[DFT (r2SCAN)] MgZrSn (P4/nmm): Zr 4d partial density of states at the Fermi level per eV per Zr atom = 0.85, Sn 5s partial density of states at the Fermi level per eV per Sn atom = 0.034, Sn 5p partial density of states at the Fermi level per eV per Sn atom = 0.14
[HSE06+D3(BJ)] ZrSn2S2Se4 (P3m1), Bi substituting for Sn (next to 3 S and 3 Se), 1 in 8 (remark: doubtful: it includes the strain energy of another functional's geometry): substitution energy E_sub = 1.40 eV
[DFT (r2SCAN)] LiPu(HF2)2F2 (P21/c): electron effective mass along the a axis = 18 m_e
[HSE06 with spin–orbit coupling] AuP (Imma), conduction electrons: largest ratio of power factor to scattering time at 300 K with a thermopower of at least 100 μV/K in magnitude = 4.4 ×10¹⁰ W/(m K² s), largest ratio of power factor to scattering time at 600 K with a thermopower of at least 100 μV/K in magnitude = 15 ×10¹⁰ W/(m K² s), largest ratio of power factor to scattering time at 900 K with a thermopower of at least 100 μV/K in magnitude = 47 ×10¹⁰ W/(m K² s)
[r²SCAN with spin–orbit coupling] MgAuO2 (Cmmm) (remark: The undoped crystal's own electrons and holes change the coefficient by 10 μV/K or more up to 10²⁰ per cm³ at 300 K, up to 10²⁰ at 600 K and up to 10²¹ at 900 K, and the second set's often at heavier doping and lower temperature too. Those values, of which some even have their sign reversed, hang on the overlap, and on giving electrons and holes the same relaxation time. r2SCAN can close a real gap. HSE06 gives these bands a gap of 0.37 eV): electrical conductivity per relaxation time σ/τ of the undoped material at 300 K = 20 ×10¹⁸ per Ω m s, electrical conductivity per relaxation time σ/τ of the undoped material at 600 K = 25 ×10¹⁸ per Ω m s, electrical conductivity per relaxation time σ/τ of the undoped material at 900 K = 31 ×10¹⁸ per Ω m s
[MEAM (force field)] MnFe2Ni8 (C2/m): average volume per atom = 11.3 Å3/atom
[vdW-DF3-opt2] hcp Tm: isotropic modulus of rigidity = 32.0 GPa, polycrystalline Young's modulus E = 78.8 GPa, aggregate Poisson's ratio = 0.231, C11 = 91.3 GPa, C12 = 27.9 GPa, C13 = 25.8 GPa [experiment: shear modulus = 30.4 GPa (hcp, 300 K), Young's modulus = 75.8 GPa, Poisson's ratio = 0.213 (polycrystal, 295 K), C11 = 92.5 GPa (ultrasonic velocities at room temperature), C12 = 33.5 GPa (ultrasonic velocities at room temperature)]
[GFN1-xTB (tight binding)] In4P3As (Pmm2): average volume per atom = 26.9 Å3/atom